No
First ionization potential: 639 kJ/mol

Ho
First ionization potential: 581 kJ/mol

Lu
First ionization potential: 524 kJ/mol

Ag
First ionization potential: 731 kJ/mol

Ta
First ionization potential: 728 kJ/mol

Tm
First ionization potential: 597 kJ/mol